Simulation summary

r2SCAN+U run on tetragonal rubidium cobalt oxide (RbCoO2) [I-42d, #122] finished: calculated VBM–CBM gap = 1.3 eV
SOGGA run on BaSrPt2Ge6 [Amm2], -0.5% uniaxial strain along [001] finished: calculated VBM–CBM gap = 0.0 eV
HSE06 hybrid DFT run on AlP0.364Sb0.636 [F-43m, #216], random solid solution finished: calculated VBM–CBM gap = 1.7 eV
HSE06 hybrid DFT run on monoclinic CaGa2GeO6 [C2/c, #15] finished: calculated VBM–CBM gap = 4.6 eV
HSE06 hybrid DFT run on Na2ScInCl6 [R3], R3 order with 25% unlike pairs finished: calculated VBM–CBM gap = 3.9 eV
GW (G₀W₀@HSE06) run on hexagonal praseodymium zinc phosphide (PrZn3P3) [P63/mmc, #194] (remark: 4f levels left out) finished: calculated VBM–CBM gap = 0.7 eV
r2SCAN meta-GGA run on tetragonal NdMg2Pd9 intermetallic [P4/mmm, #123] (remark: 4f levels left out) finished: calculated VBM–CBM gap = 0.0 eV
HSE06 hybrid DFT run on monoclinic PbSe2Sn4Te6Zn3 [Pm, #6] finished: calculated VBM–CBM gap = 0.4 eV
HSE06 hybrid DFT run on trigonal mercury dibromide [P-3m1, #164] finished: calculated VBM–CBM gap = 2.6 eV [expt.: HgBr2 (Cmc21): band gap = 3.3 eV]
HSE06 hybrid DFT run on RhSn12Ge2TaO32 [Fmmm] finished: calculated VBM–CBM gap = 2.1 eV
HSE06 hybrid DFT run on cubic lanthanum cobalt antimonide (La3CoSb) [Pm-3m, #221] finished: calculated VBM–CBM gap = 0.0 eV
HSE06 hybrid DFT run on orthorhombic rubidium platinum sulfide (Rb2PtS2) [Immm, #71] finished: calculated VBM–CBM gap = 2.4 eV
HSE06 hybrid DFT run on tetragonal SrGaCmO4 [I4mm, #107] finished: calculated VBM–CBM gap = 5.0 eV
HSE06 hybrid DFT run on Co5Si [P4/mmm], (110) surface, 3.6 Å film finished: calculated VBM–CBM gap = 0.0 eV
HSE06 hybrid DFT run on spinel manganese gallium oxide finished: calculated VBM–CBM gap = 3.2 eV
HISS run on tau-MnAl [P4/mmm], +1% uniaxial strain along [100] finished: calculated VBM–CBM gap = 0.0 eV